| crystal | symmetry | method | dν/dP of the highest-wavenumber mode [cm-1/GPa] | Grüneisen parameter of the highest-frequency mode | minimum of −∂ln ω_i/∂ln V over modes with ω_i ≥ 50 cm-1 | modulus of volume elasticity [GPa] | experiment |
|---|---|---|---|---|---|---|---|
| Ba3Nb2MoO9 | P-3m1 | r2SCAN+U | 5.9 | 1.38 | 0.38 | 171 | - |
| Zr4Al3 | P6/mmm | r2SCAN | 5.6 | 1.60 | 0.4 | 112 | - |
| V₂Nb₂C₃ | C2/m | r2SCAN | 4.2 | 1.40 | 0.63 | 235 | - |
| CuAu-ordered In₀.₅Ga₀.₅P | P4̄m2 | r2SCAN | 5.5 | 1.22 | -1.0 | 77 | - |
| PdLi₂F₆ | P4₂/mnm | r2SCAN | 5.0 | 0.43 | -0.3 | 57 | - |
| MoZrP | P6̄2m | r2SCAN | 3.5 | 1.85 | 1.33 | 206 | - |
| BaAg2GeS4 | I-42m | r2SCAN | 6.8 | 0.85 | -0.3 | 49 | - |
| fluor-topaz (Al₂SiO₄F₂) | - | r2SCAN | 5.5 | 0.88 | 0.12 | 164 | bulk modulus = 170.1 GPa (topaz, single crystal, 293 K, Reuss value from single-crystal elastic constants) |
| GaAlSb2 | P-4m2 | r2SCAN+rVV10 | 6.3 | 1.08 | -1.9 | 57 | - |
| antiperovskite Ni₃MgC | - | r2SCAN | 6.5 | 2.14 | 0.2 | 188 | bulk modulus = 156.9 GPa (powder, synchrotron XRD in a diamond anvil cell to 32 GPa) |
| Tl2SiS3 | P-1 | r2SCAN+rVV10 | 5.5 | 0.21 | 0.04 | 21 | - |
| VTi₃N₄ | Pm3̄m | r2SCAN | 3.0 | 1.47 | 0.74 | 288 | - |